Computed values

| Formula | Symmetry | System | Method | Remark | Result | expt. |
|---|---|---|---|---|---|---|
| C6H5IN2O2 | P-1 | - | r2SCAN+rVV10 | - | energy above the convex hull 433 meV per atom; energy of cohesion 4.73 eV per atom; density ρ 2.42 g cm⁻³; energy of formation including the spin-orbit interaction -0.061 eV per atom | - |
| YBiO4 | C2/c | - | r2SCAN + SOC | The undoped crystal's own electrons and holes change the coefficient by 10 μV/K or more up to 10¹⁸ per cm³ at 900 K, and the second set's often at heavier doping and lower temperature too. Those values hang on the gap, and on giving electrons and holes the same relaxation time. r2SCAN usually makes a gap too narrow. HSE06 gives these bands a gap of 2.27 eV | thermoelectric power of the undoped crystal at 900 K -608 uV/K | - |
| Hg2Zn4S3Se3 | P3m1 | +2% uniaxial strain parallel to [0001] | HSE | - | a 4.024 angstrom; c 20.28 angstrom; density ρ 5.813 g cm⁻³; mean nearest-neighbour distance 2.429 angstrom; minimum first-shell distance around Zn 2.353 angstrom; largest Zn–ligand distance in the first coordination shell 2.485 angstrom | - |
| RbLaPuCl6 | P-31c | - | r2SCAN+U | - | 6d orbital population per Pu atom (occupied states) 1.0; normalized first moment of the occupied Pu 6d projected density of states about the VBM -5.81 eV; 5f orbital population per Pu atom (occupied states) 5.9; normalized first moment of the occupied Pu 5f projected density of states about the VBM -0.36 eV; 3p orbital population per Cl atom (occupied states) 5.4; normalized first moment of the occupied Cl 3p projected density of states about the VBM -5.49 eV | - |
| Pm-3m PrMg(110) on Pnma SrZrO3(010) | - | - | r2SCAN+rVV10 | this method failed a lab check: work of separation | interface separation energy 1.34 J/m² | - |
| P4S9 | P21/c | - | r2SCAN+rVV10 | - | density ρ 2.11 g cm⁻³; energy relative to the most stable decomposition products 0 meV per atom; energy of cohesion 3.43 eV per atom | P4S9 (phase not stated): density 2.08 g/cm³ |
| EuNp(PO4)2 | P-1 | - | r²SCAN | - | energy above the convex hull 0.0 meV per atom; energy of cohesion 6.10 eV per atom; density ρ 6.59 g cm⁻³; energy of formation including the spin-orbit interaction -3.088 eV per atom | - |
| Zr3CTe | Cmcm | - | r²SCAN | - | width of the energy range where the principal components of Re ε differ in sign 0.00 eV; mean imaginary part of the interband dielectric function from 800 to 2500 nm 42 | - |
| Mg4ZnO5 | C2/m | (31-2) surface, ending in Mg4ZnO5 over Mg4ZnO5, from the bulk band edges | r²SCAN | - | surface electron affinity χ 0.87 eV | - |
| Tl3MnPu2Se6 | C2/m | - | r2SCAN+rVV10 | - | Tl 6s projected DOS at the Fermi level (states/eV per Tl atom) 0.010; Tl 6p projected DOS at the Fermi level (states/eV per Tl atom) 0.018; Mn 3d projected DOS at the Fermi level (states/eV per Mn atom) 0.048; Pu 6d projected DOS at the Fermi level (states/eV per Pu atom) 0.052; Pu 5f projected DOS at the Fermi level (states/eV per Pu atom) 1.26; Se 4p projected DOS at the Fermi level (states/eV per Se atom) 0.079 | - |
| PtB | R-3m | - | HSEsol | - | N(E) within ~0.4 eV of EF 0.145 states/eV per atom | - |
| In2BP3 | I-4m2 | - | r²SCAN | - | a 3.771 angstrom; c 17.22 angstrom; density ρ 4.523 g cm⁻³; mean nearest-neighbour distance 2.317 angstrom; minimum first-shell distance around P 2.151 angstrom; largest P–ligand distance in the first coordination shell 2.483 angstrom | - |
| ScNiPtIn | F-43m | - | r²SCAN | - | mean imaginary part of the interband dielectric function from 800 to 2500 nm 37 | - |
| cyclohexaselenium (Se) | - | P = 8 GPa | vdW-DF3-opt2 | without LO-TO splitting | highest Γ-point phonon frequency 196 cm^-1 | Se (trigonal selenium, P3121) at ambient pressure: highest zone-centre phonon 237 cm⁻¹ (single crystal, A1, Raman) |
| SrZrSe3 | Pnma | conduction electrons | r2SCAN + SOC | The undoped crystal's own electrons and holes change the coefficient by 10 μV/K or more up to 10¹⁹ per cm³ at 600 K and up to 10¹⁹ at 900 K, and the second set's often at heavier doping and lower temperature too. Those values hang on the gap, and on giving electrons and holes the same relaxation time. r2SCAN usually makes a gap too narrow. HSE06 gives these bands a gap of 0.69 eV | thermopower at 300 K for a doping level of 1e+18 cm⁻³ -449 uV/K; thermopower at 300 K for a doping level of 1e+19 cm⁻³ -255 uV/K; thermopower at 300 K for a doping level of 1e+20 cm⁻³ -94 uV/K; thermopower at 300 K for a doping level of 1e+21 cm⁻³ -19 uV/K | - |
| CsLiN2H4S2O6 | P-1 | - | r²SCAN | - | principal EFG component Vzz at the Cs site -2.79 ×10²¹ V/m²; ηQ(Cs) 0.74; absolute value of the nuclear quadrupole coupling constant of cesium 0.232 MHz; highest ν_NQR(Cs) 0.047 MHz; principal EFG component Vzz at the Li site 0.055 ×10²¹ V/m²; ηQ(Li) 0.15 | - |
| KCu2VBr8 | P-1 | - | r2SCAN+rVV10 | - | 4p orbital population per Br atom (occupied states) 5.4; normalized first moment of the occupied Br 4p projected density of states about the VBM -2.64 eV | - |
| BaZrSe3 | C2221 | - | HSE | - | computed min. direct gap 0.13 eV; computed band gap in the presence of spin-orbit coupling 0.17 eV; computed direct gap Eg,dir with spin-orbit coupling included 0.17 eV | - |
| CaPdTeO6 | P-31c | 600 K | r²SCAN | - | κL 6.3 W m-1 K-1; lattice thermal conductivity κl in the absence of isotopic disorder 6.3 W m-1 K-1; lattice thermal conductivity of a polycrystal with 100 nm grains 4.9 W m-1 K-1; thermal diffusivity of the lattice 2.1 mm²/s; isochoric heat capacity Cv 2.93 MJ/(m³ K); mode-heat-capacity-weighted average anharmonic linewidth as a percentage of frequency 1.6 | - |
| Dy2O3 | Ia-3 | - | GGA-PBEsol | - | a 10.546 angstrom | a = 10.65 Å (D5_3 (bixbyite type), diffraction) |
| Co5Ni2Pt | Pmmn | - | r2SCAN + SOC | - | μ₀M_spin 1.43 T | - |
| HoAgZrS4 | Imma | - | r²SCAN | - | first-neighbor distance r(Ag–S) 2.53 angstrom; first-neighbor distance r(Zr–S) 2.56 angstrom; first-neighbor distance r(Ho–S) 2.70 angstrom | - |
| Ni5Cu | P4/mmm | (110)-oriented surface, 5.2 Å slab | GGA-PBEsol | - | N(E) within ~0.2 eV of EF 1.675 states/eV per atom; spin polarisation near the Fermi level -70.06 %; maximum atom-resolved spin moment 0.788 Bohr magnetons | - |
| Tl3PaGe2Te6 | C2/m | - | r2SCAN+rVV10 | - | first-neighbor distance r(Ge–Te) 3.00 angstrom; first-neighbor distance r(Pa–Te) 3.00 angstrom; first-neighbor distance r(Tl–Te) 3.41 angstrom | - |
| pyrochlore Hg2Ta2O7 | - | - | r2SCAN shifted to the HSE06 gap | - | long-wavelength refractive index 2.32; electronic contribution to the dielectric constant 5.39; optical constant n at 589 nm 2.44; direct absorption edge (α = 1 μm⁻¹) 2.71 eV; computed blueshift of the absorption onset from the bandgap 0.62 eV; direct absorption edge (α = 10 μm⁻¹) 3.87 eV | - |
| VN (100) grown on TiAlN2 (001) [rock salt (100)] | - | - | r2SCAN+rVV10 | - | interface separation energy 3.84 J/m²; minimum distance across the interface d_min 2.02 angstrom; work function of VN minus that of TiAlN2 2.13 eV | - |
| Ni2Ge | P63/mmc | - | GGA-PBEsol | - | average volume per atom 11.4 Å³ per atom | - |
| spinel Na2WO4 | - | - | AFQMC on cohesion (against r2SCAN) | - | auxiliary-field quantum Monte Carlo correction to the cohesive energy 0.02 eV per atom | - |
| MgNiGe | Pnma | - | r²SCAN | - | average volume per atom 14.9 Å³ per atom | volume 15.25 Å³/atom (293 K, diffraction) |
| NiIrGe2 | P21/c | (2+2) SL | GGA-PBEsol | - | average volume per atom 14.3 Å³ per atom | - |
| KCoNpCl6 | P312 | - | r2SCAN+U+rVV10 | - | hole effective mass in the ab plane 27 m_0 | - |
| FeGa5 | I4/mcm | - | r²SCAN | - | magnetic moment on the iron atom 1.78 Bohr magnetons | - |